{"compound": "CdGa4Sb4Se", "space_group": "R3m", "method": "HSE06+D3", "energy of formation [eV per atom]": -0.28}
{"compound": "Ba2ZnF6", "space_group": "I4/mmm, #139", "method": "SevenNet-l3i5 (machine-learned potential)", "energy of formation [eV per atom]": -3.39}
{"compound": "Ca2NiPdO6", "space_group": "R-3, #148", "system": "100% unlike-species pairs, R-3 ordering", "method": "DFT-PBEsol", "energy of formation [eV per atom]": -1.61}
{"compound": "ScAu", "space_group": "Pm-3m, #221", "method": "HSE06, corrected for spin-orbit coupling", "energy of formation [eV per atom]": -0.86, "experiment": "formation enthalpy -152 kJ/mol"}
{"compound": "Zn4GaAl", "space_group": "F-43m, #216", "method": "DFT-r2SCAN", "energy of formation [eV per atom]": 0.14}
{"compound": "Pt2CuIn", "space_group": "Fm-3m, #225", "method": "r²SCAN+D3(BJ)-ATM", "energy of formation [eV per atom]": -0.36}
{"compound": "SrAl2Ge2O8", "space_group": "P-3, #147", "method": "DFT-r2SCAN", "energy of formation [eV per atom]": -2.67}
{"compound": "CaMg14FeO16", "space_group": "Pmmm, #47", "method": "r²SCAN+U", "energy of formation [eV per atom]": -2.92}
{"compound": "AlTaO4", "space_group": "C2/m, #12", "method": "DFT-r2SCAN", "energy of formation [eV per atom]": -3.20}
{"compound": "ScPd5Sn", "space_group": "P4/mmm, #123", "method": "DFT-r2SCAN", "energy of formation [eV per atom]": -0.71}
{"compound": "AuInTe2", "space_group": "Pccm, #49", "method": "r²SCAN+rVV10", "energy of formation [eV per atom]": -0.26}
{"compound": "Cu4(SO4)Te", "space_group": "P-1", "method": "r²SCAN+rVV10", "energy of formation [eV per atom]": -0.71}
{"compound": "CuCo2Sn2", "space_group": "Pmma, #51", "method": "DFT (LDA)", "remark": "doubtful: it includes the strain energy of another functional's geometry", "energy of formation [eV per atom]": -0.07}
{"compound": "Ti4MoAl3", "space_group": "P4/mmm, #123", "method": "DFT-HSE06", "remark": "doubtful: it includes the strain energy of another functional's geometry", "energy of formation [eV per atom]": -0.36}
{"compound": "Au8Zn2Ga", "space_group": "C2/m, #12", "method": "r²SCAN+SOC", "remark": "doubtful: it includes the strain energy of another functional's geometry", "energy of formation [eV per atom]": -0.13}
{"compound": "Nb3Mn", "space_group": "Cmcm, #63", "method": "DFT-r2SCAN", "energy of formation [eV per atom]": 0.06}
{"compound": "Pt5Cu", "space_group": "P-62m, #189", "method": "MACE-MPA-0 (machine-learned potential)", "energy of formation [eV per atom]": 0.00}
{"compound": "Ca2CuIrO6", "space_group": "C2/m", "method": "DFT-r2SCAN", "energy of formation [eV per atom]": -1.80}
{"compound": "CrF2", "space_group": "P21/c, #14", "method": "PET-OMATPES (a learned potential that was trained on r²SCAN), at its own relaxed structure and not DFT's", "energy of formation [eV per atom]": -2.78, "experiment": "formation enthalpy -181 kcal/mol (single crystal, 298 K)"}
{"compound": "CsAuZnTe2", "space_group": "Cmme", "method": "DFT-PBEsol", "energy of formation [eV per atom]": -0.54}
{"compound": "LaIr2PdAl4", "space_group": "R-3m, #166", "method": "PET-OMAD-S (machine-learned potential)", "energy of formation [eV per atom]": -0.79}
{"compound": "CaMnAl4", "space_group": "Pmma, #51", "method": "DFT-r2SCAN", "energy of formation [eV per atom]": -0.24}
{"compound": "Rb2PuCl6", "space_group": "P63mc, #186", "method": "r²SCAN+rVV10", "energy of formation [eV per atom]": -2.29}
{"compound": "TiAgCl6", "space_group": "P-1, #2", "method": "DFT-HSE06", "remark": "doubtful: it relaxed to a cell whose proportions differ from the given one's by over 8%", "energy of formation [eV per atom]": -1.14}
{"compound": "Pb2CdSe3", "space_group": "P-3m1, #164", "method": "DFT-HSE06", "energy of formation [eV per atom]": -0.60}
{"compound": "Ca3WO6", "space_group": "P21/c", "method": "LAK", "energy of formation [eV per atom]": -3.09, "experiment": "formation enthalpy -2930.5 kJ/mol (298 K)"}
{"compound": "MgRuNi2C", "space_group": "P4/mmm", "method": "DFT-HSE06", "energy of formation [eV per atom]": -0.20}
{"compound": "SrCa4O5", "space_group": "I4/m, #87", "method": "DFT-r2SCAN", "energy of formation [eV per atom]": -3.15}
{"compound": "V8TeSe3", "space_group": "I4mm", "method": "r²SCAN+D3(BJ)", "energy of formation [eV per atom]": -0.43}
{"compound": "SnGe5O12", "space_group": "P-31m, #162", "method": "DFT-r2SCAN", "energy of formation [eV per atom]": -1.75}
{"compound": "ZnGaAsS", "space_group": "R3m, #160", "method": "DFT-r2SCAN", "energy of formation [eV per atom]": -0.68}
{"compound": "AuNi4In", "space_group": "P-6m2, #187", "method": "MS-B86bl", "remark": "doubtful: it includes the strain energy of another functional's geometry", "energy of formation [eV per atom]": 0.10}